scheelite-type potassium pertechnetate (KTcO4) (I4_1/a) was studied in PBEsol, where its wavenumber of the lowest-lying optical phonon at the Brillouin zone centre (negative if imaginary) equals 63.75 cm-1, its orientation-averaged linear thermal expansion coefficient αL(300 K) equals 42.71 ppm/°C, its average Grüneisen parameter at 300 K equals 1.514, its Cp at 300 K equals 121.86 J/(mol K) and its entropy S at T = 298.15 K equals 162.24 J/(mol K). Measurements on it find a heat capacity of 123.3 J/(mol K) (298.15 K, low-temperature calorimetry) and a standard entropy of 164.8 J/(mol K) (298.15 K, low-temperature calorimetry).
rhombohedral gold (Au) (R-3m) was studied in PET-OMAD-S (machine-learned potential), where its wavenumber of the lowest-lying optical phonon at the Brillouin zone centre (negative if imaginary) equals 35.21 cm-1, its orientation-averaged linear thermal expansion coefficient αL(300 K) equals 16.04 ppm/°C, its average Grüneisen parameter at 300 K equals 3.234, its Cp at 300 K equals 25.68 J/(mol K) and its entropy S at T = 298.15 K equals 48.52 J/(mol K). Measurements on Au (Fm-3m) find a Grüneisen parameter of 2.95 (295 K, thermodynamic definition), a heat capacity of 25.6 J/(mol K) (300 K) and a standard entropy of 11.4 cal/(mol K) (298 K, third-law calorimetry). Measurements on Au (phase not stated) find a linear thermal expansion coefficient of 14.2 10⁻⁶/K (mean, mostly over 0-100 C).
CuHf2Sb3 (P-4m2) was studied in PET-OMAD-S (machine-learned potential), where its wavenumber of the lowest-lying optical phonon at the Brillouin zone centre (negative if imaginary) equals 56.96 cm-1, its orientation-averaged linear thermal expansion coefficient αL(300 K) equals 13.48 ppm/°C, its average Grüneisen parameter at 300 K equals 2.039, its Cp at 300 K equals 148.98 J/(mol K) and its entropy S at T = 298.15 K equals 247.20 J/(mol K).
CdSO4 (Cmcm) was studied in PET-OMAD-S (machine-learned potential), where its wavenumber of the lowest-lying optical phonon at the Brillouin zone centre (negative if imaginary) equals 46.50 cm-1, its orientation-averaged linear thermal expansion coefficient αL(300 K) equals 8.995 ppm/°C, its average Grüneisen parameter at 300 K equals 0.688, its Cp at 300 K equals 103.02 J/(mol K) and its entropy S at T = 298.15 K equals 126.30 J/(mol K). In the lab, CdSO4 (Pmn21) shows a standard entropy of 123.05 J/(mol K). In the lab, CdSO4 (orthorhombic, Pmn21) shows a heat capacity of 99.6 J/(mol K).